Calculated properties

TaNb$_{12}$Sn$_3$ (Pmmm) by DFT-r2SCAN (remark: metallic, and in good metals electrons carry most of the heat) → bulk over shear modulus 2.66, longitudinal sound speed 5.32 km/s, transverse sound speed 2.66 km/s, mean sound speed 2.98 km/s, Debye temperature 336 K, minimum lattice thermal conductivity 0.84 W/(m K)
C$_{12}$H$_{20}$Si$_2$ (C222$_1$) by r2SCAN+rVV10 → bulk over shear modulus 2.39, longitudinal sound speed 3.60 km/s, transverse sound speed 1.86 km/s, mean sound speed 2.09 km/s, Debye temperature 294 K, minimum lattice thermal conductivity 0.92 W/(m K)
Y$_4$SbTe$_3$ (I4/mmm) by r2SCAN+rVV10 (remark: metallic, and in good metals electrons carry most of the heat) → bulk over shear modulus 2.08, longitudinal sound speed 4.24 km/s, transverse sound speed 2.30 km/s, mean sound speed 2.56 km/s, Debye temperature 248 K, minimum lattice thermal conductivity 0.52 W/(m K)
Fe$_5$Ga$_3$Ge$_2$ (Cmcm) by DFT-r2SCAN (remark: metallic, and in good metals electrons carry most of the heat) → bulk over shear modulus 1.79, longitudinal sound speed 5.31 km/s, transverse sound speed 3.00 km/s, mean sound speed 3.34 km/s, Debye temperature 415 K, minimum lattice thermal conductivity 1.1 W/(m K)
CaMgTe$_2$ (R-3m) by r2SCAN+rVV10 → bulk over shear modulus 1.63, longitudinal sound speed 4.28 km/s, transverse sound speed 2.49 km/s, mean sound speed 2.76 km/s, Debye temperature 268 K, minimum lattice thermal conductivity 0.55 W/(m K)
Hg$_4$CdAs$_2$I$_4$ (P2$_1$) by r2SCAN+rVV10 → bulk over shear modulus 4.45, longitudinal sound speed 2.30 km/s, transverse sound speed 0.96 km/s, mean sound speed 1.08 km/s, Debye temperature 99 K, minimum lattice thermal conductivity 0.22 W/(m K)
Mg$_2$Cu$_3$Ga (P6$_3$/mmc) by DFT-r2SCAN (remark: metallic, and in good metals electrons carry most of the heat) → bulk over shear modulus 1.67, longitudinal sound speed 5.53 km/s, transverse sound speed 3.19 km/s, mean sound speed 3.54 km/s, Debye temperature 433 K, minimum lattice thermal conductivity 1.1 W/(m K)
Cs$_2$Li$_3$I$_5$ (C2/m) by r2SCAN+rVV10 → bulk over shear modulus 1.99, longitudinal sound speed 2.42 km/s, transverse sound speed 1.33 km/s, mean sound speed 1.48 km/s, Debye temperature 131 K, minimum lattice thermal conductivity 0.25 W/(m K)
Ga$_2$Se$_2$S (Cc) by DFT-r2SCAN → bulk over shear modulus 1.45, longitudinal sound speed 3.91 km/s, transverse sound speed 2.35 km/s, mean sound speed 2.60 km/s, Debye temperature 268 K, minimum lattice thermal conductivity 0.58 W/(m K)
MnFeSn$_4$ (I4/mcm) by DFT-r2SCAN (remark: metallic, and in good metals electrons carry most of the heat) → bulk over shear modulus 1.48, longitudinal sound speed 4.08 km/s, transverse sound speed 2.43 km/s, mean sound speed 2.69 km/s, Debye temperature 293 K, minimum lattice thermal conductivity 0.66 W/(m K)
Nb$_3$Mo$_5$ (Imm2) by DFT-r2SCAN (remark: metallic, and in good metals electrons carry most of the heat) → bulk over shear modulus 2.38, longitudinal sound speed 6.19 km/s, transverse sound speed 3.21 km/s, mean sound speed 3.60 km/s, Debye temperature 421 K, minimum lattice thermal conductivity 1.1 W/(m K)
Ta$_3$Nb$_2$W (Imma) by DFT-r2SCAN (remark: metallic, and in good metals electrons carry most of the heat) → bulk over shear modulus 3.52, longitudinal sound speed 4.47 km/s, transverse sound speed 2.03 km/s, mean sound speed 2.29 km/s, Debye temperature 262 K, minimum lattice thermal conductivity 0.70 W/(m K)
La$_2$Te$_4$SeS (Amm2) by r2SCAN+rVV10 (remark: metallic, and in good metals electrons carry most of the heat) → bulk over shear modulus 1.79, longitudinal sound speed 3.61 km/s, transverse sound speed 2.04 km/s, mean sound speed 2.27 km/s, Debye temperature 220 K, minimum lattice thermal conductivity 0.45 W/(m K)
Sc2Mg2Ag2AuIn (P-4m2) by DFT-r2SCAN (remark: metallic, and in good metals electrons carry most of the heat) → bulk over shear modulus 2.39, longitudinal sound speed 4.21 km/s, transverse sound speed 2.18 km/s, mean sound speed 2.44 km/s, Debye temperature 271 K, minimum lattice thermal conductivity 0.66 W/(m K)
Al2O3 (C2/m) by DFT-r2SCAN → bulk over shear modulus 1.79, longitudinal sound speed 10.1 km/s, transverse sound speed 5.72 km/s, mean sound speed 6.36 km/s, Debye temperature 903 K, minimum lattice thermal conductivity 2.7 W/(m K); vs expt.: Al2O3 (R-3c): transverse speed of sound 6.402 km/s (295 K, Voigt-Reuss-Hill average of measured elastic constants); Al2O3 (phase not stated): Debye temperature 1030 K (calorimetric, from low-temperature heat capacity); Al2O3 (sapphire, R-3c): longitudinal speed of sound 11.1 km/s (single crystal)
CaMg$_3$Pd (Cmmm) by DFT-r2SCAN (remark: metallic, and in good metals electrons carry most of the heat) → bulk over shear modulus 1.91, longitudinal sound speed 4.92 km/s, transverse sound speed 2.73 km/s, mean sound speed 3.04 km/s, Debye temperature 317 K, minimum lattice thermal conductivity 0.71 W/(m K)
Yb$_2$Si$_2$O$_7$ (C2/m) by DFT-r2SCAN → bulk over shear modulus 2.34, longitudinal sound speed 6.32 km/s, transverse sound speed 3.30 km/s, mean sound speed 3.69 km/s, Debye temperature 472 K, minimum lattice thermal conductivity 1.3 W/(m K)
Ca$_3$RhCu (Pmmn) by DFT-r2SCAN (remark: metallic, and in good metals electrons carry most of the heat) → bulk over shear modulus 2.36, longitudinal sound speed 3.83 km/s, transverse sound speed 1.99 km/s, mean sound speed 2.23 km/s, Debye temperature 227 K, minimum lattice thermal conductivity 0.51 W/(m K)
Ba$_2$ZnOsO$_6$ (Fm-3m) by DFT-r2SCAN → bulk over shear modulus 2.34, longitudinal sound speed 5.36 km/s, transverse sound speed 2.80 km/s, mean sound speed 3.13 km/s, Debye temperature 394 K, minimum lattice thermal conductivity 1.1 W/(m K)
Ag$_2$IrF$_8$ (C2/m) by r2SCAN+rVV10 (remark: metallic, and in good metals electrons carry most of the heat) → bulk over shear modulus 4.04, longitudinal sound speed 2.87 km/s, transverse sound speed 1.24 km/s, mean sound speed 1.40 km/s, Debye temperature 173 K, minimum lattice thermal conductivity 0.51 W/(m K)
C$_{10}$H$_5$Ag$_2$N$_3$O$_4$ (Cc) by r2SCAN+rVV10 → bulk over shear modulus 2.28, longitudinal sound speed 3.84 km/s, transverse sound speed 2.02 km/s, mean sound speed 2.26 km/s, Debye temperature 306 K, minimum lattice thermal conductivity 0.91 W/(m K)
Ti$_2$Fe$_2$Co$_2$InGa (P-4m2) by DFT-r2SCAN (remark: metallic, and in good metals electrons carry most of the heat) → bulk over shear modulus 1.66, longitudinal sound speed 5.65 km/s, transverse sound speed 3.27 km/s, mean sound speed 3.63 km/s, Debye temperature 454 K, minimum lattice thermal conductivity 1.2 W/(m K)
Mn$_2$(BO$_3$)F (Pnma) by r2SCAN+U → bulk over shear modulus 2.89, longitudinal sound speed 6.55 km/s, transverse sound speed 3.19 km/s, mean sound speed 3.58 km/s, Debye temperature 479 K, minimum lattice thermal conductivity 1.5 W/(m K)
Ti8Nb2CrSb5 (I422) by DFT-r2SCAN (remark: metallic, and in good metals electrons carry most of the heat) → bulk over shear modulus 1.95, longitudinal sound speed 5.47 km/s, transverse sound speed 3.02 km/s, mean sound speed 3.36 km/s, Debye temperature 380 K, minimum lattice thermal conductivity 0.92 W/(m K)